r2SCAN run on NaPt2Te3 (R-3m) finished: average volume per atom = 28.2 Å3/atom
CHGNet 0.3.0+D3(BJ) (machine-learned potential) run on C10H24Cu2N4O8 (No. 2), under an applied pressure of 8 GPa (remark: not the ground state) finished: average volume per atom = 6.4 Å3/atom [lab value: C10H24Cu2N4O8 (P-1) at ambient pressure: volume 8.57 Å³/atom (123 K, diffraction)]
PET-OMAD-S (machine-learned potential) run on HgCd5S3Te3 (No. 8) finished: average volume per atom = 29.3 Å3/atom
r2SCAN run on Ta2B (No. 164) finished: average volume per atom = 14.5 Å3/atom [lab value: Ta2B (I4/mcm): volume 13.56 Å³/atom (diffraction)]
r2SCAN run on Ni3Sr (No. 166) finished: average volume per atom = 18.0 Å3/atom
r2SCAN run on AlMo2V2 (No. 12) finished: average volume per atom = 14.5 Å3/atom
r2SCAN run on Ga4PtIr3Ca2 (No. 115) finished: average volume per atom = 18.2 Å3/atom
r2SCAN run on Zn2BaB3As2N3 (No. 150) finished: average volume per atom = 17.9 Å3/atom
r2SCAN run on Ni4ScAs2 (No. 136) finished: average volume per atom = 13.2 Å3/atom
r2SCAN run on In2ZnSr3Ba3 (No. 189) finished: average volume per atom = 42.2 Å3/atom
PBEsol run on AlCuSm2 (No. 123) finished: average volume per atom = 23.1 Å3/atom
HSE06 run on WOsBiO7 (No. 4) finished: average volume per atom = 14.1 Å3/atom
rVV10 run on TeP2O6F2 (No. 147), +0.5% (0001) biaxial strain finished: average volume per atom = 14.6 Å3/atom
r2SCAN run on La3PdInS7 (P63) finished: average volume per atom = 24.4 Å3/atom
BEEF-vdW run on Li4B4TeSSe6 (P1) finished: average volume per atom = 18.3 Å3/atom
r2SCAN run on NpLaN3 (No. 74) finished: average volume per atom = 14.8 Å3/atom
r2SCAN+D3(BJ) run on Re2W2S7Se (No. 156) finished: average volume per atom = 18.1 Å3/atom
HSE06 run on CdSr2Ba (No. 139) finished: average volume per atom = 47.8 Å3/atom
PBEsol run on Ag2PdY3 (No. 123), under an applied pressure of 1 GPa finished: average volume per atom = 22.0 Å3/atom
RPBE run on marcasite-type OsSb2 finished: average volume per atom = 22.4 Å3/atom [lab value: volume 21.24 Å³/atom (298 K, diffraction)]
LDA run on PtCaSiGe2 (No. 107), +2.4% (110) biaxial strain finished: average volume per atom = 18.9 Å3/atom
r2SCAN+rVV10 run on CsRb(NH2)2 (Pm) finished: average volume per atom = 15.9 Å3/atom
PBEsol run on Nb5CN4 (No. 166), under an applied pressure of 20 GPa finished: average volume per atom = 10.1 Å3/atom
PBEsol run on Ti3HfCN2 (No. 1) finished: average volume per atom = 11.4 Å3/atom
r2SCAN run on VCoO4 (No. 65), +2% (100) biaxial strain finished: average volume per atom = 9.4 Å3/atom
r2SCAN run on ScYN2 (No. 59), -0.75% (001) biaxial strain finished: average volume per atom = 12.9 Å3/atom
r2SCANh run on Nb6TiZrHg2Ag6O24 (No. 146) finished: average volume per atom = 12.2 Å3/atom
r2SCAN+rVV10 run on CuLaBaSe3 (No. 62) finished: average volume per atom = 26.2 Å3/atom
r2SCAN+rVV10 run on SnSe (No. 11) finished: average volume per atom = 26.8 Å3/atom [lab value: SnSe (Fm-3m): volume 27.27 Å³/atom (diffraction)]
HSE06 run on Cu2AuAgCa2Si4 (No. 21) finished: average volume per atom = 17.7 Å3/atom
r2SCAN run on Ag2Au2Ge (C2/m) finished: average volume per atom = 17.7 Å3/atom
r2SCAN+D3(BJ) run on GaZnNb (No. 194) finished: average volume per atom = 15.2 Å3/atom